Calculated properties

Calculations on HgC4N2H4Cl2 (space group Imma) with r²SCAN+rVV10 yield a vibrational contribution to the entropy at 50 K of 43 J/(mol K), a vibrational contribution to the entropy at 100 K of 99 J/(mol K), a vibrational contribution to the entropy at 200 K of 179 J/(mol K), a vibrational contribution to the entropy at 298 K of 237 J/(mol K), a vibrational contribution to the entropy at 600 K of 372 J/(mol K) and a vibrational contribution to the entropy at 1000 K of 499 J/(mol K).

With r²SCAN+rVV10, we obtain for gold monosulfide (AuS) (space group C2/m) a vibrational contribution to the entropy at 50 K of 14.2 J/(mol K), a vibrational contribution to the entropy at 100 K of 29.8 J/(mol K), a vibrational contribution to the entropy at 200 K of 53.8 J/(mol K), a vibrational contribution to the entropy at 298 K of 71.0 J/(mol K), a vibrational contribution to the entropy at 600 K of 104.0 J/(mol K) and a vibrational contribution to the entropy at 1000 K of 129.0 J/(mol K).

With r2SCAN, we obtain for Ga8BiAs7 (space group F-43m) a vibrational contribution to the entropy at 50 K of 66 J/(mol K), a vibrational contribution to the entropy at 100 K of 189 J/(mol K), a vibrational contribution to the entropy at 200 K of 398 J/(mol K), a vibrational contribution to the entropy at 298 K of 542 J/(mol K), a vibrational contribution to the entropy at 600 K of 811 J/(mol K) and a vibrational contribution to the entropy at 1000 K of 1013 J/(mol K).

Calculations on Tb7MnI12 (space group R-3) with r²SCAN+rVV10 yield a vibrational contribution to the entropy at 50 K of 208 J/(mol K), a vibrational contribution to the entropy at 100 K of 462 J/(mol K), a vibrational contribution to the entropy at 200 K of 778 J/(mol K), a vibrational contribution to the entropy at 298 K of 972 J/(mol K), a vibrational contribution to the entropy at 600 K of 1316 J/(mol K) and a vibrational contribution to the entropy at 1000 K of 1570 J/(mol K).

Calculations on strontium manganese diphosphate (SrMnP2O7) (space group P21/c) with r²SCAN+U yield a vibrational contribution to the entropy at 50 K of 14 J/(mol K), a vibrational contribution to the entropy at 100 K of 55 J/(mol K), a vibrational contribution to the entropy at 200 K of 135 J/(mol K), a vibrational contribution to the entropy at 298 K of 201 J/(mol K), a vibrational contribution to the entropy at 600 K of 350 J/(mol K) and a vibrational contribution to the entropy at 1000 K of 477 J/(mol K).

Calculations on NbMnSi (space group P-62m) with r2SCAN yield a vibrational contribution to the entropy at 50 K of 2.7 J/(mol K), a vibrational contribution to the entropy at 100 K of 15.9 J/(mol K), a vibrational contribution to the entropy at 200 K of 46.8 J/(mol K), a vibrational contribution to the entropy at 298 K of 71.4 J/(mol K), a vibrational contribution to the entropy at 600 K of 120.0 J/(mol K) and a vibrational contribution to the entropy at 1000 K of 157.2 J/(mol K).

Calculations on silver aluminum disulfide (AgAlS2) (space group Pna21) with r2SCAN yield a vibrational contribution to the entropy at 50 K of 20.8 J/(mol K), a vibrational contribution to the entropy at 100 K of 47.2 J/(mol K), a vibrational contribution to the entropy at 200 K of 91.6 J/(mol K), a vibrational contribution to the entropy at 298 K of 124.8 J/(mol K), a vibrational contribution to the entropy at 600 K of 189.6 J/(mol K) and a vibrational contribution to the entropy at 1000 K of 239.2 J/(mol K).

With r²SCAN+rVV10, we obtain for Cs4Au6S5 (space group P31m) a vibrational contribution to the entropy at 50 K of 190 J/(mol K), a vibrational contribution to the entropy at 100 K of 358 J/(mol K), a vibrational contribution to the entropy at 200 K of 570 J/(mol K), a vibrational contribution to the entropy at 298 K of 708 J/(mol K), a vibrational contribution to the entropy at 600 K of 961 J/(mol K) and a vibrational contribution to the entropy at 1000 K of 1150 J/(mol K).

Calculations on AgMg3(CO3)4 (space group C2) with r2SCAN yield a vibrational contribution to the entropy at 50 K of 16 J/(mol K), a vibrational contribution to the entropy at 100 K of 70 J/(mol K), a vibrational contribution to the entropy at 200 K of 196 J/(mol K), a vibrational contribution to the entropy at 298 K of 306 J/(mol K), a vibrational contribution to the entropy at 600 K of 560 J/(mol K) and a vibrational contribution to the entropy at 1000 K of 782 J/(mol K).

Calculations on AuCd-type NbPt with r2SCAN yield a vibrational contribution to the entropy at 50 K of 6.2 J/(mol K), a vibrational contribution to the entropy at 100 K of 23.8 J/(mol K), a vibrational contribution to the entropy at 200 K of 52.0 J/(mol K), a vibrational contribution to the entropy at 298 K of 70.6 J/(mol K), a vibrational contribution to the entropy at 600 K of 104.6 J/(mol K) and a vibrational contribution to the entropy at 1000 K of 130.0 J/(mol K).

Calculations on γ-lithium iron dioxide (LiFeO2) with r²SCAN+U yield a vibrational contribution to the entropy at 50 K of 2.0 J/(mol K), a vibrational contribution to the entropy at 100 K of 11.2 J/(mol K), a vibrational contribution to the entropy at 200 K of 39.6 J/(mol K), a vibrational contribution to the entropy at 298 K of 66.8 J/(mol K), a vibrational contribution to the entropy at 600 K of 127.2 J/(mol K) and a vibrational contribution to the entropy at 1000 K of 176.0 J/(mol K). As measured, LiFeO2 (alloy, Fm-3m) has a standard entropy of 75.32 J/(mol K) (298.15 K, National Bureau of Standards selected value).

Calculations on Mn5SnO12 (space group C2/m) with r²SCAN+U+rVV10 yield a vibrational contribution to the entropy at 50 K of 14 J/(mol K), a vibrational contribution to the entropy at 100 K of 50 J/(mol K), a vibrational contribution to the entropy at 200 K of 151 J/(mol K), a vibrational contribution to the entropy at 298 K of 257 J/(mol K), a vibrational contribution to the entropy at 600 K of 513 J/(mol K) and a vibrational contribution to the entropy at 1000 K of 729 J/(mol K).

With r2SCAN, we obtain for TiCoP (space group Pnma) a vibrational contribution to the entropy at 50 K of 1.2 J/(mol K), a vibrational contribution to the entropy at 100 K of 10.5 J/(mol K), a vibrational contribution to the entropy at 200 K of 37.8 J/(mol K), a vibrational contribution to the entropy at 298 K of 61.2 J/(mol K), a vibrational contribution to the entropy at 600 K of 108.9 J/(mol K) and a vibrational contribution to the entropy at 1000 K of 146.1 J/(mol K).

Calculations on olivine magnesium manganese orthosilicate (MgMnSiO4) with r²SCAN+U yield a vibrational contribution to the entropy at 50 K of 3.5 J/(mol K), a vibrational contribution to the entropy at 100 K of 21.0 J/(mol K), a vibrational contribution to the entropy at 200 K of 67.2 J/(mol K), a vibrational contribution to the entropy at 298 K of 109.9 J/(mol K), a vibrational contribution to the entropy at 600 K of 208.6 J/(mol K) and a vibrational contribution to the entropy at 1000 K of 291.9 J/(mol K).

With r2SCAN, we obtain for monoclinic ruthenium tetraphosphide (RuP4) a vibrational contribution to the entropy at 50 K of 2.5 J/(mol K), a vibrational contribution to the entropy at 100 K of 16.0 J/(mol K), a vibrational contribution to the entropy at 200 K of 56.0 J/(mol K), a vibrational contribution to the entropy at 298 K of 92.5 J/(mol K), a vibrational contribution to the entropy at 600 K of 170.0 J/(mol K) and a vibrational contribution to the entropy at 1000 K of 231.0 J/(mol K).

With r2SCAN, we obtain for ZGP (ZnGeP2) (space group P-4m2) a vibrational contribution to the entropy at 50 K of 8.4 J/(mol K), a vibrational contribution to the entropy at 100 K of 29.6 J/(mol K), a vibrational contribution to the entropy at 200 K of 71.6 J/(mol K), a vibrational contribution to the entropy at 298 K of 104.4 J/(mol K), a vibrational contribution to the entropy at 600 K of 169.2 J/(mol K) and a vibrational contribution to the entropy at 1000 K of 219.2 J/(mol K). When ZnGeP2 (I-42d) is measured, the standard entropy is 121.4 J/(mol K).